Computed values

r²SCAN run on troilite (FeS) finished: bulk modulus K = 85 GPa [expt.: bulk modulus = 73 GPa (300 K, compression data)]
r2SCAN+U run on NiRhBO5 (P-1) finished: bulk modulus K = 172 GPa